Crystal & Symmetry & Case & Functional & Remark & Result & experimental value \\
\hline
V2Ru & I4/mmm & - & r²SCAN & - & density ρ 8.52 g cm⁻³; energy relative to competing phases -10 meV per atom; cohesive energy 5.59 eV atom⁻¹; N(E$_{F}$) 0.67 per eV per atom & - \\
B1 AgCl & - & pressure: 2 GPa & GW (G₀W₀@PBE) & - & theoretical bandgap 2.11 eV & AgCl (Fm-3m) at ambient pressure: band gap 3.2 eV (indirect) \\
hcp Cd & P6$_{3}$/mmc, no. 194 & +1.6% uniaxial deformation along [0001], cell otherwise fixed & GGA-PBE & - & in-plane ρλ product 12.12 10⁻¹⁶ Ω m²; ρ × λ parallel to the c axis 12.61 10⁻¹⁶ Ω m² & - \\
zinc-blende InP & F-43m & at 6 GPa & LDA & - & V/N 23.1 Å3/atom & InP (F-43m) at ambient pressure: volume 25.41 Å³/atom (diffraction) \\
PbPtSe$_{2}$ & P$\bar{3}$m1, no. 164 & - & HSE06 & - & density ρ 8.93 g cm⁻³ & - \\
MoTcTe2 & Pm & - & r2SCAN+rVV10 & - & density ρ 7.04 g cm⁻³; energy relative to competing phases 52 meV per atom; cohesive energy 4.68 eV atom⁻¹; N(E$_{F}$) 0.41 per eV per atom & - \\
ScGaO$_{3}$ & P6$_{3}$/mmc, no. 194 & - & GGA-PBE & - & hole effective mass m$_{h}$* harmonically averaged over directions 1.095 m₀ & - \\
Li$_{5}$Zn$_{2}$Si & P$\bar{6}$m2, no. 187 & - & GGA-PBE & - & enthalpy of formation -0.14 eV atom⁻¹ & - \\
CaMgPt$_{2}$ & P4/mmm, no. 123 & - & r²SCAN & - & density ρ 10.55 g cm⁻³; cohesive energy 4.64 eV atom⁻¹; N(E$_{F}$) 0.32 per eV per atom & - \\
BaMnFeAs2 & Cccm & - & r²SCAN & - & density ρ 5.86 g cm⁻³; energy relative to competing phases 32 meV per atom; cohesive energy 3.94 eV atom⁻¹; N(E$_{F}$) 0.05 per eV per atom & - \\
LiBaLaWO$_{6}$ & I$\bar{4}$, no. 82 & - & HSE06 & - & net magnetization 0.00 Bohr magnetons per atom & - \\
Ir2MnGa & Fm-3m & - & r2SCAN with spin-orbit coupling, self-consistent & - & magnetic anisotropy constant K (r²SCAN, self-consistent) 5.65 MJ/m³; self-consistent r2SCAN magnetic anisotropy energy per magnetic atom 1.956 meV & - \\
Lu$_{3}$In$_{3}$SiF$_{22}$ & R$\bar{3}$, no. 148 & - & r2SCAN, of the electrons alone, at long wavelengths & - & optical refractive index 1.424; Δn 0.000 & - \\
NbS$_{2}$Cl$_{2}$ & C2/m, no. 12 & - & r2SCAN+rVV10 & - & static dielectric constant 6.4 & - \\
AuCu3Sn4 & C2/m & +1.6% biaxial strain in the (001) plane & r²SCAN & - & DOS within ~0.2 eV of E$_{F}$ 0.316 states/eV per atom; strain energy E$_{s}$ 4.539 meV per atom; mean biaxial stress (tension positive) 2.239 GPa & - \\
B2 ScAg & Pm$\bar{3}$m, no. 221 & - & GGA-PBEsol & - & bulk modulus 92 GPa & - \\
zinc-blende ZnTe & - & biaxially strained by +0.5% in the (111) plane & CHGNet 0.3.0 (machine-learned potential) & - & V/N 29.7 Å3/atom & unstrained ZnTe (F-43m): volume 28.22 Å³/atom (diffraction) \\
FeAlRh$_{2}$O$_{6}$ & P$\bar{6}$m2, no. 187 & double counting: following, kelvin: 600 & PBEsol+DMFT at 600 K & - & magnetic-ion character at the poorer band edge in DMFT, set to 0 if gapless or if a wide band determines the gap 1 % & - \\
Pr$_{2}$Ta$_{2}$O$_{7}$Cl$_{2}$ & C2/m, no. 12 & - & r²SCAN & - & density ρ 7.08 g cm⁻³; energy relative to competing phases -16 meV per atom & - \\
L21 Cu$_{2}$TiIn & - & - & r²SCAN & - & net magnetization 0.00 Bohr magnetons per atom & - \\
rock-salt KI & - & - & GGA-PBEsol & - & V/N 43.2 Å3/atom & volume 43.78 Å³/atom (diffraction) \\
BaCaPb & Pnma, no. 62 & - & r²SCAN & - & r2SCAN-calculated ε$_{inf}$ 15.50 & - \\
KLaSbH(001) surface & P4/nmm, no. 129 & - & r2SCAN+rVV10 & - & surface energy γ 0.22 J/m2 & - \\
CaAcTeI$_{3}$(101) surface & P2$_{1}$/m, no. 11 & - & r2SCAN+rVV10 & - & surface energy γ 0.21 J/m2 & - \\
cubic K$_{3}$Bi & Fm$\bar{3}$m, no. 225 & - & GGA-PBEsol & - & V/N 38.8 Å3/atom & K3Bi (P63/mmc): volume 45.17 Å³/atom (diffraction) \\
chalcopyrite CuInSe$_{2}$ & I$\bar{4}$2d, no. 122 & +1.6% [110] uniaxial strain & PET-OMat-S (machine-learned potential) & - & V/N 25.5 Å3/atom & unstrained CuInSe2 (I-42d): volume 24.24 Å³/atom (diffraction) \\
Ba$_{3}$Ta$_{6}$Si$_{4}$O$_{26}$ & P$\bar{6}$2m, no. 189 & - & r²SCAN & - & enthalpy of formation -3.23 eV atom⁻¹ & - \\
La4Sb3P & Pm-3m & - & WC & - & theoretical bandgap 0.00 eV & - \\
LiMg$_{2}$Ge & Fm$\bar{3}$m, no. 225 & - & r²SCAN & - & width of the photon-energy interval showing hyperbolic behaviour 0.00 eV; chroma 14; lightness index L* 78; CIELAB a* 13; b* -5; smallest eigenvalue of the plasma frequency tensor 6.65 eV & - \\
NaCaSb$_{3}$O$_{9}$ & R$\bar{3}$, no. 148 & - & r²SCAN & - & enthalpy of formation -1.97 eV atom⁻¹ & - \\
Na$_{2}$ZrO$_{3}$ & C2/m, no. 12 & - & r2SCAN+rVV10 & without LO-TO splitting & highest-frequency Γ mode without LO–TO splitting 626 cm-1 & - \\
BaPtH6 & R-3m & - & r2SCAN+rVV10 & - & density ρ 6.04 g cm⁻³; energy relative to competing phases -64 meV per atom; cohesive energy 3.35 eV atom⁻¹ & - \\